Task: estimate the PET-OMAD-S (machine-learned potential) result for cubic LiPd2Sn [Fm-3m].
Answer: volume 15.2 Å^3/atom
Measurements on LiPd2Sn (Fm-3m) find a volume of 15.36 Å³/atom (diffraction).

Task: estimate the r2SCAN result for trigonal BaGaSnH [P3m1].
Answer: density 5.59 g cm⁻³, E_hull (compound itself excluded from the hull) -16 meV/atom and atomisation energy per atom 3.24 eV/atom

Q: What does r2SCAN+rVV10 give for monoclinic LaHgI3Br2 [Pm]?
A: The m*_DOS,e is 0.62 m_0, the minimum directional electron effective mass is 0.37 m_0, the heaviest principal electron mass is 1.27 m_0, the interband spacing to the next-higher band at the electron band edge is 0.48 eV, the m*_DOS,h is 3.85 m_0 and the mh* along the lightest direction is 0.57 m_0.

Task: estimate the PBE result for the (11-20) facet of rhombohedral In3Al2PAs4 [R3m] (4.2 Å thin film).
Answer: surface ionisation energy 5.37 eV

Task: estimate the r2SCAN result for cubic BZO.
Answer: magnetic moment 0.00 μ_B/atom

Task: estimate the PBEsol result for rhombohedral potassium lanthanum sulfide [R-3m].
Answer: volume 28.2 Å^3/atom
In the lab, it shows a volume of 28.79 Å³/atom (300 K, diffraction).

Q: What does r2SCAN+rVV10 give for rhombohedral TlSbCl6 [R-3]?
A: The density is 4.20 g cm⁻³, the E_hull (compound itself excluded from the hull) is 12 meV/atom and the atomisation energy per atom is 2.68 eV/atom.

Q: What does PBE give for cubic MnFeCoAs [F-43m]?
A: The density is 8.63 g cm⁻³, the E_hull (compound itself excluded from the hull) is 105 meV/atom, the atomisation energy per atom is 4.28 eV/atom and the density of states at the Fermi level is 0.45 per eV per atom.

Task: estimate the PBE+D3(BJ) result for berndtite (tin(IV) sulfide) [P-3m1] (biaxial ε∥ = -1%, (0001) plane).
Answer: lowest zone-center optical phonon frequency (negative if imaginary) 205.6 1/cm

Q: What does PBEsol give for tetragonal Ga3P2As [I-4m2]?
A: The calculated min. direct gap is 1.269 eV.

Task: estimate the PBEsol result for Cr [Im-3m] (at 8 GPa).
Answer: bulk modulus 318 GPa
As measured, Cr (Im-3m) at ambient pressure has a bulk modulus of 160.1 GPa (293 K).

Q: What does r2SCAN+U give for triclinic Co3F10 [P-1]?
A: The E_f is -1.96 eV/atom.

Q: What does r2SCAN+rVV10 give for Cu2ZnGeS4 [Pc] (remark: without LO-TO splitting)?
A: The highest Γ-point phonon frequency is 384 1/cm.

Q: What does PBEsol give for tetragonal Al3NAs2 [I-4m2] (remark: without LO-TO splitting)?
A: The highest Γ-point phonon frequency is 486 1/cm.

Task: estimate the PBEsol result for matlockite (PbFCl) [P4/nmm].
Answer: εs 38.9

Q: What does PBEsol give for hexagonal LaNiAs [P6_3/mmc]?
A: The calculated VBM–CBM gap is 0.00 eV.

Q: What does LDA give for cubic NbFe2Al [Fm-3m] (in the unit cell of NbRu2Al)?
A: The max. atomic spin moment ms is 0.000 Bohr magnetons.

Q: What does r2SCAN+U give for fergusonite YNbO4 [C2/c]?
A: The density is 5.53 g cm⁻³ and the E_hull (compound itself excluded from the hull) is -113 meV/atom.
In the lab, it shows a density of 5.57 g/cm³ (β-fergusonite, calculated from cell).

Task: estimate the r2SCAN result for orthorhombic ThHfPt2 [Pmn2_1] (NSP calculation).
Answer: calculated VBM–CBM gap 0.00 eV

Task: estimate the r2SCAN result for trigonal ThAlSi2 [P-3m1].
Answer: volume 20.9 Å^3/atom

Q: What does PBEsol give for Cu3Sn [Fm-3m] (on the lattice of Cu3Al)?
A: The electronic density of states near the Fermi level (within about 0.2 eV) is 0.184 states/eV per atom, the average Fermi velocity is 13.38 10⁵ m/s, the ħω_p (directional average) is 8.404 eV and the direction-averaged ρλ is 9.150 10⁻¹⁶ Ω m².

Task: estimate the r2SCAN result for hexagonal CsAuPo [P6_3/mmc].
Answer: magnetic moment 0.00 μ_B/atom

Q: What does r2SCAN+U fit to orders give for orthorhombic Ag2Fe3O2F7 [Ima2] (transition: Néel)?
A: The mean-field Néel temperature T_N from energy mapping is 985 K, the Curie-Weiss temperature from energy mapping is -997 K, the spin-wave bandwidth from exchange constants fitted to magnetic orderings is 92 meV and the magnon velocity vm by energy-mapping analysis is 26.4 km/s.

Task: estimate the PBE result for rhombohedral Au2PCl [R3m].
Answer: electronic density of states near the Fermi level (within about 0.2 eV) 0.323 states/eV per atom and average Fermi velocity 5.294 10⁵ m/s